With LDA, we obtain for TiMnCoSn (space group F$\bar{4}$3m, no. 216) (under biaxial strain of +3% in the (001) plane) a calculated band gap of 0.00 eV. With r2SCAN0, we obtain for KEuPSe4 (space group P21/m) a lattice constant a of 6.927 Å, a lattice constant b of 7.045 Å, a lattice constant c of 9.034 Å and a cell angle β of 107.19 degrees. As measured, it has a = 6.847, b = 6.952, c = 9.044 Å (crystal structure refinement, on the paper's own axes). Calculations on the point defect v$_\text{Sb}$ in stibiocolumbite (NbSbO$_{4}$) with HSE06 yield a transition level above valence band (-1/-3) of 1.04 eV and a transition level below conduction band (-1/-3) of 2.69 eV. Calculations on V$_{4}$NiAuC$_{2}$ (space group P$\bar{6}$m2, no. 187) with r2SCAN yield a field gradient Vzz (Ni) of 1.02 ×10²¹ V/m², a field gradient's asymmetry (Ni) of 0.00, a quadrupole coupling size (Ni) of 4.01 MHz, a highest NQR line (Ni) of 2.00 MHz and a field gradient's asymmetry (C) of 0.00. Calculations on K2CaCd2Te4 (space group C2/m) with r2SCAN yield a static dielectric constant of 11.7. With r2SCAN, we obtain for Ca$_{5}$PdAu$_{4}$ (space group P4/mmm, no. 123) a resistivity times mean free path along worst axis of 12.5 ×10⁻¹⁶ Ω m². With PBEsol, we obtain for YScZrPbB$_{3}$N (space group P$\bar{6}$m2, no. 187) a formation energy of -1.04 eV per atom. Calculations on Fe$_{5}$ZnAl$_{9}$ (space group I4, no. 79) with r2SCAN yield a formation energy of -0.19 eV per atom. Calculations on Co$_{3}$Cr$_{3}$Te$_{2}$O$_{16}$ (space group Cm, no. 8) with r2SCAN+U shifted to the HSE06 gap yield a refractive index at long wavelengths of 2.47, an electronic permittivity of 6.11 and a refractive index at 589 nm of 2.50. With PBEsol, we obtain for BaAuP (space group P$\bar{6}$m2, no. 187) a density of states within about 0.2 eV of the Fermi level of 0.159 states/eV per atom. Calculations on VO$_{2}$ (space group Cmcm, no. 63) (under biaxial strain of +1.5% in the (001) plane) with PBEsol yield a net magnetic moment of 0.33 μB per atom. Calculations on non-crystalline In–Ge–Se (12 at.% In, 23 at.% Ge and 65 at.% Se) with r2SCAN+rVV10 (remark: a learned potential made the glass) yield a harmonic heat capacity (500 K) of 0.299 J/(g K) and a harmonic heat capacity (600 K) of 0.301 J/(g K). Calculations on rhombohedral TmSm3Cs4Se8 (space group R-3m, rhombohedral) with r2SCAN+rVV10 yield an energy above hull of 3 meV/atom and a density of 5.67 g/cm³. Calculations on P4/nmm LaOF(100) on Pm-3m SrTiO3(100), fit 2 with r2SCAN+rVV10 yield a work of separation of 2.04 J/m², a shortest distance across of 1.85 Å and an interface dipole of -1.41 eV. With r2SCAN+rVV10, we obtain for 2H-WTe$_{2}$ (+1.6% uniaxial deformation along [0001]) a mean transverse strain of -0.094 %. With HSE06, we obtain for C40 VSi2 (space group P6222) a volume of 12.4 Å³ per atom. As measured, it has a volume of 12.82 Å³/atom (diffraction). Calculations on BiTeI (space group P3m1, no. 156) with r2SCAN+rVV10 yield an energy above hull of 0.0 meV/atom, a cohesive energy of 2.58 eV/atom, a density of 6.68 g/cm³ and a formation energy with spin-orbit coupling of -0.335 eV/atom. Measurements on BiTeI (P3m1) find a density of 6.91 g/cm³ (experimental density) and a formation enthalpy of -82.58 kJ/mol (298 K, EMF data of Aliev and Babanly 2008). Calculations on La$_{2}$Ir$_{3}$Al (space group R$\bar{3}$m, no. 166) with r2SCAN yield a field gradient Vzz (La) of 8.90 ×10²¹ V/m², a field gradient's asymmetry (La) of 0.00, a quadrupole coupling size (La) of 44.3 MHz, a highest NQR line (La) of 9.50 MHz, a field gradient Vzz (Al) of -2.36 ×10²¹ V/m² and a field gradient's asymmetry (Al) of 0.00. Calculations on Ba5SSe4 (space group Immm) with HISS yield a calculated band gap of 3.15 eV. With r2SCAN, we obtain for Hf$_{4}$Rh$_{5}$Pt (space group C2/m, no. 12) a mean Bader basin volume (Hf) of 12.5 Å³, a mean Bader basin volume (Rh) of 18.8 Å³ and a mean Bader basin volume (Pt) of 21.1 Å³. With r2SCAN+SOC, we obtain for Pd$_{5}$BiSe$_{2}$ (space group I4/mmm, no. 139) (remark: doubtful: it includes the strain energy of another functional's geometry) a formation energy of -0.24 eV per atom. Calculations on TiPd$_{4}$Pt (space group C2/m, no. 12) with r2SCAN yield an absorption of a small sphere in water (400 to 700 nm) of 9.5 μm²/μm³ and an absorption of a small sphere in water (700 to 1350 nm) of 3.5 μm²/μm³. With r2SCAN, we obtain for Sc3Mg3Zn2 (space group R3m) a shear modulus of 35.8 GPa, a Young's modulus of 89.3 GPa, a Poisson ratio of 0.25, a density of 3.48 g/cm³, a hydrostatic bulk modulus of 59.3 GPa and a universal anisotropy index of 1.7. Calculations on Sr$_{7}$Ga$_{16}$PoTe$_{16}$Se$_{16}$ (space group P2, no. 3) with HSEsol yield a net magnetic moment of 0.00 μB per atom. With HSE06 + SOC, we obtain for B20 RhGe (space group P2$_{1}$3, no. 198) a undoped Seebeck coefficient with scattering by density of states (300 K) of -9 μV/K, a undoped Seebeck coefficient with scattering by density of states (600 K) of -24 μV/K and a undoped Seebeck coefficient with scattering by density of states (900 K) of -34 μV/K. Calculations on V$_{4}$C (space group I4$_{1}$/amd, no. 141) with HSE03+SOC yield a volume of 11.6 Å³ per atom. With r2SCAN+rVV10, we obtain for Tl$_{2}$MnSnTe$_{4}$ (space group I$\bar{4}$2m, no. 121) a shear modulus of 15 GPa and a Young's modulus of 37 GPa. Calculations on hexagonal BN(0001)/orthorhombic Ag$_{2}$O$_{3}$(110) with r2SCAN+rVV10 with HSE06 band edges yield a valence offset (film less substrate) of 0.793 eV and a conduction offset (film less substrate) of 4.61 eV. With HSE06, we obtain for v$_\text{As}$–Si$_\text{Ga}$ in CuAu-type InGaAs$_{2}$ (atomically ordered alloy) a binding energy (positive if they attract) (Si_Ga(+1) + v_As(+1) → Si_Ga–v_As(+2)) of -0.68 eV, a binding energy (positive if they attract) (Si_Ga(+1) + v_As(+1) + e⁻ → Si_Ga–v_As(+1)) of -0.14 eV and a binding energy (positive if they attract) (Si_Ga(+1) + v_As(+1) + 2 e⁻ → Si_Ga–v_As(0)) of 0.12 eV. With PBEsol, we obtain for Co2NiAl (space group Fm-3m) (+1.6% uniaxial strain along [111]) a lattice constant a of 5.604 Å, a density of 7.683 g/cm³, a mean distance to the nearest neighbour of 2.416 Å, a shortest distance from Co to its first shell of neighbours of 2.416 Å, a longest distance from Co to its first shell of neighbours of 2.457 Å and a mean transverse strain of -0.266 %. With r2SCAN+rVV10, we obtain for TlBaAsS$_{4}$ (space group P2$_{1}$/m, no. 11) a mean Bader basin volume (Tl) of 30.8 Å³, a mean Bader basin volume (Ba) of 26.3 Å³, a mean Bader basin volume (As) of 13.8 Å³ and a mean Bader basin volume (S) of 30.4 Å³. Calculations on the point defect N$_\text{P}$ in RuSi$_{4}$P$_{4}$ (space group P1, no. 1) (at (0.77, 0.64, 0.56), Wyckoff 1a) with HSE06 (remark: further charges may be stable) yield a transition level above valence band (0/-2) of 1.98 eV and a transition level below conduction band (0/-2) of 0.26 eV.